Calculated properties

[GGA-PBEsol] AlAs (aluminum arsenide): cell volume per atom = 23 Å3/atom [observed: volume 22.67 Å³/atom (diffraction)]
[r²SCAN] hexagonal ZrBeB (space group P-6m2): formation enthalpy = -0.6 eV atom⁻¹
[r²SCAN] Ti2ReCu2 (space group I4/mmm): magnetic moment = 0.0 μB/atom
[r2SCAN+rVV10] monoclinic Tl2Ca3(CN2)4 (space group C2/m): magnetic moment = 0.0 μB/atom
[GGA-PBE] tetragonal Na2LiTl2 (space group I4/mmm): D_calc = 5.61 g/cc, formation energy with respect to competing phases = 22 meV per atom, cohesive energy of the solid = 1.69 eV atom⁻¹, D(EF) = 0.46 per eV per atom
[r2SCAN+U] triclinic CrVMoO7 (space group P-1): D_calc = 3.70 g/cc, formation energy with respect to competing phases = -2 meV per atom
[LDA] D022 Mn3Ga, +3% strain applied along the [100] axis: magnetic moment = 0.4 μB/atom [observed: unstrained Mn3Ga (D0_22, I4/mmm): saturation moment per atom 0.1 μB]
[GGA-PBE] tetragonal CsRhGe (space group P4/nmm): formation enthalpy = -0.4 eV atom⁻¹
[LAK] tetragonal MgZnTe2 (space group P-4m2), (001) in-plane biaxial strain of -1.5%: calculated minimum direct band gap = 2.227 eV
[r²SCAN] cubic PtBeSi (space group F-43m): magnetic moment = 0.0 μB/atom
[LAK] rhombohedral KMg4P3 (space group R-3m): D_calc = 2.06 g/cc, formation energy with respect to competing phases = 25 meV per atom
[r²SCAN] hexagonal CsYO2 (space group P6_3/mmc): D_calc = 5.69 g/cc
[r²SCAN] YNbCo4Sn2 (space group P4/mmm): cell volume per atom = 16 Å3/atom
[r2SCAN+rVV10] 1T-cobalt ditelluride, non-spin-polarized: formation enthalpy = -0.2 eV atom⁻¹ [observed: CoTe2 (Pnnm): formation enthalpy -19.5 kcal/mol (measured at 603-723 K, corrected to 298 K with estimated heat capacity change, emf cell)]
[GGA-PBEsol] hexagonal HfN (hafnium nitride) (space group P6_3/mmc): D_calc = 14.00 g/cc, mean NN distance = 2.253 angstrom, unit-cell parameter a = 3.128 angstrom, c lattice constant = 5.391 angstrom, mean bond length between the Hf site and its 6 nearest neighbours = 2.253 angstrom [observed: HfN (fcc, Fm-3m): density 13.84 g/cm³ (theoretical density)]
[HSE06@PBE] GaAl2As3 (space group P3m1): calculated minimum direct band gap = 1.870 eV